Computed values

1. RbKHgO2 (space group I4mm): PBE0@PBE theoretical band gap 4.3 eV
2. orthorhombic Cu2SiSe3 (space group No. 44): r²SCAN theoretical band gap 0.0 eV
3. trigonal Ni2PtCl6 (space group No. 164): r²SCAN theoretical band gap 0.8 eV
4. TlSe-type thallium monosulfide, start: r²SCAN: GW (G0W0 from r2SCAN) theoretical band gap 1.4 eV [observed: band gap 0.96 eV (single crystal, thermal gap from intrinsic conductivity normal to the cleavage plane)]
5. cubic KBaSnBiO6 (space group No. 216), at p = 12 GPa: HSE theoretical band gap 0.2 eV
6. rhombohedral SnSi9 (space group No. 160): SCAN (remark: doubtful: the gap is so narrow that the bands may be crossed or inverted) theoretical band gap 0.1 eV
7. tetragonal BaCdSb2 (space group No. 139), spin-unpolarized: r²SCAN theoretical band gap 0.0 eV
8. rutile tin dioxide, (001)-plane biaxial strain: +2.25%, cell clamped out of plane: HSE06@PBE theoretical band gap 2.3 eV [observed: unstrained SnO2 (tetragonal, P42/mnm): band gap 3.6 eV]
9. monoclinic WI2Cl4 (space group No. 8): HSEsol theoretical band gap 1.1 eV
10. tetragonal yttrium oxychloride (YOCl) (space group No. 139): HSE theoretical band gap 6.2 eV
11. orthorhombic Yb2InPb2 (space group No. 65): r²SCAN theoretical band gap 0.0 eV
12. orthorhombic KBaSb (space group No. 62): GGA-PBE theoretical band gap 1.2 eV
13. hexagonal-diamond germanium, at p = 1.5 GPa: r²SCAN (remark: doubtful: the gap is so narrow that the bands may be crossed or inverted) theoretical band gap 0.1 eV
14. 2H-tin disulfide, (0001) biaxial strain, ε = -0.8%: PBE+D3 theoretical band gap 1.2 eV [observed: unstrained SnS2 (berndtite, P-3m1): band gap 2.1 eV]
15. orthorhombic Li2FeN2 (space group No. 72): HSE theoretical band gap 1.0 eV
16. ZnTe (space group F-43m): GW (G0W0 from PBE) theoretical band gap 2.0 eV [observed: band gap 2.39 eV (2 K)]
17. InB3N4 (space group P-43m), +0.75% biaxial strain in the (001) plane: GGA-PBEsol theoretical band gap 3.2 eV
18. orthorhombic Cs4Au2O (space group No. 51): r2SCAN+rVV10 theoretical band gap 0.9 eV
19. stishovite (silica), uniaxially strained by +2% along [100], zero transverse strain: GW (G0W0 from PBE) theoretical band gap 8.1 eV [observed: unstrained SiO2 (P42/mnm): optical gap 8.75 eV (single crystal, 290 K, optical absorption threshold)]
20. Cr5Ge3 (space group I4/mcm): r²SCAN theoretical band gap 0.0 eV
21. luzonite-type InGa3P4 (space group No. 215): HSE06@PBE theoretical band gap 2.0 eV
22. tetragonal perovskite lead titanate, at p = 20 GPa: HSE theoretical band gap 2.6 eV
23. LiOsO4 (space group C2/m): HSE theoretical band gap 2.1 eV
24. monoclinic Ba3SnSi2O9 (space group No. 15): DD-r2SCANH with spin-orbit coupling theoretical band gap 6.7 eV
25. MgTlBi (space group Pnma): r2SCANh theoretical band gap 0.2 eV
26. tetragonal Hg2STe (space group No. 115): GGA-PBEsol theoretical band gap 0.0 eV
27. Tl2CdGeSe4 (space group I-42m): HSEsol theoretical band gap 1.0 eV [observed: band gap 1.71 eV (tetragonal)]
28. rhombohedral TiSiC2 (space group No. 160), (0001) biaxial strain, ε = -0.75%: PW91 theoretical band gap 1.3 eV
29. orthorhombic iron diselenide: HSE (remark: doubtful: the k-points may have missed a band edge, or a crossing of bands) theoretical band gap 1.6 eV [observed: band gap 0.9 eV]
30. In2AlPSb2 (space group I-4m2): GGA-PBEsol theoretical band gap 0.2 eV
31. ZrVF6 (space group Fm-3m): HSE theoretical band gap 3.5 eV
32. trigonal Nb2Bi2N (space group No. 164): r²SCAN theoretical band gap 0.0 eV